1. GdNiAl [P-62m]: DFT-PBEsol net spin moment 2.4 μB/atom
2. CsLiMgH4 [P-6]: DFT-r2SCAN net spin moment 0.0 μB/atom
3. Cu2F5 [C2/c]: DFT-r2SCAN net spin moment 0.0 μB/atom
4. Fe2RuSi [Pmmm]: DFT-r2SCAN net spin moment 0.0 μB/atom; vs measured: Fe2RuSi (Fm-3m): saturation moment per atom = 1.218 μB (saturation magnetization at 5 K)
5. TaNi14Al [P4/mmm]: DFT-r2SCAN net spin moment 0.4 μB/atom
6. LiGaGe2N4 [I-42m]: r2SCAN+rVV10 net spin moment 0.0 μB/atom
7. Ba2NbMoO6 [Fm-3m]: r2SCAN+U net spin moment 0.0 μB/atom
8. EuZnSbF, (100) slab, thickness: approx. 8 Å: DFT-PBEsol net spin moment 1.7 μB/atom
9. La2Cu2O5 [C2/c]: r2SCAN+U net spin moment 0.0 μB/atom
10. BaAuUTe3 [Cmcm]: r2SCAN+rVV10 net spin moment 0.5 μB/atom
11. Li2ThP2 [P-3m1]: r2SCAN+rVV10 net spin moment 0.0 μB/atom
12. Ba4GeSb [Pnma]: DFT-r2SCAN net spin moment 0.0 μB/atom
13. Ga4O5 [Cm]: DFT-r2SCAN net spin moment 0.0 μB/atom
14. MoSiC2 [P6_3mc]: DFT-r2SCAN net spin moment 0.0 μB/atom
15. Tl2CrPu3O12 [C2/m]: r2SCAN+U net spin moment 0.4 μB/atom
16. B2 TiNi: r2SCAN+rVV10 net spin moment 0.0 μB/atom
17. Ca2NiSi3 [Pmmn]: DFT-PBEsol net spin moment 0.0 μB/atom
18. La2MgMnO6 [R-3]: r2SCAN+U net spin moment 0.0 μB/atom
19. rock-salt CrN [Fm-3m]: PBE+U (remark: in its own antiferromagnetic order) net spin moment 0.0 μB/atom
20. LaOS [Cmce]: DFT-r2SCAN net spin moment 0.0 μB/atom
21. LaAcCuO4 [I4mm]: r2SCAN+U net spin moment 0.0 μB/atom
22. Cs2LiCeF6 [Fm-3m]: r2SCAN+U net spin moment 0.1 μB/atom
23. Mn3FeNb8O24 [P2]: r2SCAN+U net spin moment 0.0 μB/atom
24. tongbaite (Cr3C2): PBE+D3 net spin moment 0.0 μB/atom
25. NaGaAlAsTe2 [Pmm2]: r2SCAN+rVV10 net spin moment 0.0 μB/atom
26. A15 Nb3Ga: DFT-r2SCAN net spin moment 0.0 μB/atom
27. Fe2GaCrO6 [Cm]: r2SCAN+U net spin moment 0.0 μB/atom
28. TlAgFe2I8 [C2/m]: r2SCAN+U+rVV10 net spin moment 0.0 μB/atom
29. HgCoF2 [R-3m]: r2SCAN+U+rVV10 net spin moment 0.8 μB/atom
30. HfWNi2B2 [Pmn2_1]: DFT-r2SCAN net spin moment 0.0 μB/atom
31. Cd2Mn2SSe3 [P1], +2.4% uniaxial strain along [001]: DFT-HSE06 net spin moment 0.0 μB/atom